| compound | space group | system | method | remark | result | lab value |
|---|---|---|---|---|---|---|
| PbSiO3 | R-3 | - | r2SCAN+rVV10 | - | phonon mean free path at 50% cumulative lattice thermal conductivity at room temperature (BTE, r2SCAN) 112.2 nm; average lattice thermal conductivity κ_L at room temperature without isotope scattering (Boltzmann transport equation, r2SCAN) 14.68 W m-1 K-1; 4-phonon to total scattering rate ratio for heat-carrying modes (phonon BTE, r2SCAN, 300 K) 2.7 % | - |
| La2Ir2Ga | Immm | - | r2SCAN | - | shear elastic modulus 26.2 GPa; elastic modulus 72.8 GPa; ν 0.39; ρ 10.9 g/cm³; K 107 GPa; universal anisotropy 1.1 | - |
| Pb2MgCl6 | P4_2/mnm | - | r2SCAN+rVV10 | - | distance between the nearest magnesium and chlorine atoms 2.51 Å; distance between the nearest lead and chlorine atoms 2.87 Å | - |
| Hf3Ni2Cu | Cmmm | - | r2SCAN | - | maximum ρλ over the transport axes 10.4 ×10⁻¹⁶ Ω m² | - |
| Y4ZnSe2 | C2/m | - | r2SCAN+rVV10 | - | calculated bandgap 0.00 eV | - |
| ScAg2Al3 | P6/mmm | with the lattice vectors of ScCu2Al3 | r2SCAN | without LO-TO splitting | ω_max(Γ) 547 cm^-1 | - |
| La2MnPt3Sb4 | P-4m2 | - | r2SCAN | - | Fermi-level density of states g(E_F) in the presence of SOC 0.31 per eV per atom | - |
| HgZn2Te3 | Cc | - | r2SCAN+rVV10 | - | maximum phonon wavenumber 199 cm^-1; highest LO phonon frequency at Γ 199 cm^-1; average phonon wavenumber 113 cm^-1; Debye temperature from the mean phonon frequency 218 K; largest phonon DOS gap 20 cm^-1; zero-point energy 21.1 meV/atom | - |
| Ca4Au2Bi5 | P2/m | - | r2SCAN+rVV10 | - | Fermi-level density of states g(E_F) in the presence of SOC 0.37 per eV per atom | - |
| P-31c Ti3O(0001) on P-3m1 La2O2S(0001) | - | - | r2SCAN+rVV10 | - | minimum distance across the interface d_min 1.95 Å; interface dipole (ID) 2.26 eV | - |
| K2PbSnBr2Cl4 | P1 | (111) surface | r2SCAN+rVV10 | - | surface formation energy 0.25 J m-2 | - |
| InP | - | Ta-on-In substitution (Ta_{In}) | r2SCAN+rVV10 with HSE06 band edges | - | zero-phonon line for electron capture in charge state +2 0.85 eV; d_FC (electron capture, initial charge state +2) 0.13 eV; average phonon energy for electron capture in charge state +2 27 meV; lower-bound Huang-Rhys factor for capture of an electron by the defect with charge +2 5.0; classical barrier for nonradiative electron capture in the +2 charge state 0.95 eV; vertical emission energy for radiative electron capture by the +2 state 0.71 eV | - |
| Rh2Si on Si(110), with segregated Sr | - | - | r2SCAN with HSE06 band edges | this method failed its lab check | electron injection barrier 0.64 eV; hole injection barrier 0.48 eV | - |
| Fe2GeO4 | Fd-3m | - | rev-vdW-DF2 | - | average volume per atom 10.6 A^3/atom | volume 10.63 Å³/atom (diffraction) |
| PtAgIn4 | P4/mmm | - | r2SCAN | - | Ag-site V_zz -0.71 ×10²¹ V/m²; EFG asymmetry parameter η at the Ag site 0.00; In-site V_zz -5.17 ×10²¹ V/m²; EFG asymmetry parameter η at the In site 0.96; size of the In NMR quadrupolar coupling C_Q 96.4 MHz; highest zero-field quadrupole resonance frequency of the In nuclei 14.8 MHz | - |
| NaErP2S6 | P-1 | - | r2SCAN+rVV10 | - | average volume per atom 21.8 A^3/atom | - |
| BaGd2Te4 | Pnma | - | r2SCAN+rVV10 | - | √⟨u_a²⟩ of Te at 298 K 0.108 Å; r.m.s. amplitude of vibration of tellurium parallel to the b axis at 298 K 0.101 Å; u_rms of Te along c at 298 K 0.108 Å | - |
| Zr4GaGeC2 | P-6m2 | - | r2SCAN | - | distance between the nearest zirconium and carbon atoms 2.30 Å; distance between the nearest zirconium and germanium atoms 2.90 Å; distance between the nearest zirconium and gallium atoms 2.97 Å | - |
| Pd4Pt5Zn2 | C2/m | - | r2SCAN | - | L* value 85; CIELAB a* 1; b* 4; CIELAB chroma 4 | - |
| UTiF7 | P2_1 | - | r2SCAN+U | - | average volume per atom 15.4 A^3/atom | - |
| Mg2Zr2Ti | I4/mmm | - | HSE06 | - | density of states N(E) averaged over approximately E_F ± 0.2 eV 0.483 states/eV per atom | - |
| Y4NiPt3 | Pm | - | r2SCAN | metallic, and in good metals electrons carry most of the heat | bulk-to-shear modulus ratio 3.26; speed of sound (longitudinal) 3.88 km s⁻¹; speed of sound (transverse waves) 1.81 km s⁻¹; average sound speed v_avg 2.04 km s⁻¹; Debye temperature T_D 218 K; κ_L,min 0.54 W m-1 K-1 | - |
| Zr2IrGa8 | P4/mmm | 193Ir Mössbauer spectroscopy | r2SCAN | - | isomeric shift of iridium referred to Ir metal -0.11 mm/s | - |
| BaRhGa | P4/nmm | - | r2SCAN+rVV10 | metallic, and in good metals electrons carry most of the heat | bulk-to-shear modulus ratio 1.66; speed of sound (longitudinal) 2.94 km s⁻¹; speed of sound (transverse waves) 1.70 km s⁻¹; average sound speed v_avg 1.89 km s⁻¹; Debye temperature T_D 189 K; κ_L,min 0.40 W m-1 K-1 | - |
| CaZn2P2 | P-3m1 | - | HSE06 | - | calculated bandgap 1.52 eV | - |
| Y2HfInN | P4/mmm | - | SevenNet-0 (machine-learned potential) | without LO-TO splitting | ω_max(Γ) 333 cm^-1 | - |
| LuNi4Cd | F-43m | - | r2SCAN | metallic, and in good metals electrons carry most of the heat | electronic thermal conductivity from the Wiedemann–Franz law at room temperature 64 W m-1 K-1; bulk-to-shear modulus ratio 2.12; speed of sound (longitudinal) 4.89 km s⁻¹; speed of sound (transverse waves) 2.63 km s⁻¹; average sound speed v_avg 2.94 km s⁻¹; Debye temperature T_D 365 K; κ_L,min 0.99 W m-1 K-1 | - |
| cubic SrCl2 | - | - | rVV10 | - | stiffness matrix element C33 74.2 GPa; stiffness matrix element C44 9.6 GPa; stiffness matrix element C66 9.6 GPa | C44 9.72 GPa |
| SrRhIn2Al2 | Pmma | - | r2SCAN | - | occupation n_4d per Rh atom 8.5; DOS-weighted average of E − E_F over occupied Rh 4d states -2.91 eV; occupation n_5s per In atom 1.2; DOS-weighted average of E − E_F over occupied In 5s states -5.53 eV; occupation n_5p per In atom 2.3; DOS-weighted average of E − E_F over occupied In 5p states -2.48 eV | - |
| Sc2MgIr4Ga | P4/mmm | - | r2SCAN | - | Sc-3d N(E_F) per eV per Sc atom 0.32; Ir-5d N(E_F) per eV per Ir atom 0.21; Ga-4s N(E_F) per eV per Ga atom 0.025; Ga-4p N(E_F) per eV per Ga atom 0.32 | - |
| ZrTiPt | P4/nmm | - | PBEsol | - | K_0 161 GPa | - |
| AgMg2InTe4 | I-42m | electrons | r2SCAN with spin–orbit coupling | - | peak relaxation-time-normalized power factor at room temperature with S at least 100 μV K⁻¹ in absolute value 1.7 ×10¹⁰ W/(m K² s); peak relaxation-time-normalized power factor at 600 K with S at least 100 μV K⁻¹ in absolute value 14 ×10¹⁰ W/(m K² s) | - |